Computed values

tetragonal spinel Cu$_2$GeO$_4$
functional: r2SCAN+U
calculated least direct gap: 2.36 eV

kyawthuite (BiSbO4) (C2/c)
functional: DFT-HSE06
calculated least direct gap: 4.57 eV
calculated band gap with spin-orbit coupling: 4.14 eV

BiMg$_2$O$_4$ (No. 12)
functional: DFT-HSE06
calculated least direct gap: 1.50 eV
calculated band gap with spin-orbit coupling: 0.55 eV

KAmO$_4$ (No. 15)
functional: DFT-HSE06
calculated least direct gap: 1.43 eV

Ba$_3$Y$_4$O$_9$ (No. 155)
functional: GW (G₀W₀@r2SCAN)
calculated least direct gap: 5.23 eV
quasiparticle weight at valence top: 0.76
quasiparticle weight at conduction bottom: 0.84
calculated band gap with spin-orbit coupling: 5.23 eV
calculated least direct gap with spin-orbit coupling: 5.23 eV
measured: Ba3Y4O9 (R3): band gap 5.59 eV (powder, diffuse reflectance)

LuNb$_6$Cl$_{18}$ (No. 148)
functional: DFT-HSE06
calculated least direct gap: 1.40 eV

C$_{14}$H$_{14}$CdCl$_2$N$_2$O$_4$ (No. 2)
functional: DFT-HSE06
calculated least direct gap: 4.05 eV
calculated band gap with spin-orbit coupling: 3.87 eV

InBr (No. 63)
functional: DFT-HSE06
calculated least direct gap: 1.70 eV
calculated band gap with spin-orbit coupling: 1.38 eV
measured: smallest direct gap 2.33 eV (2 K, polarised reflection), band gap 2.13 eV (an indirect exciton gap, at 2 K, by wavelength-modulated absorption, on a single crystal)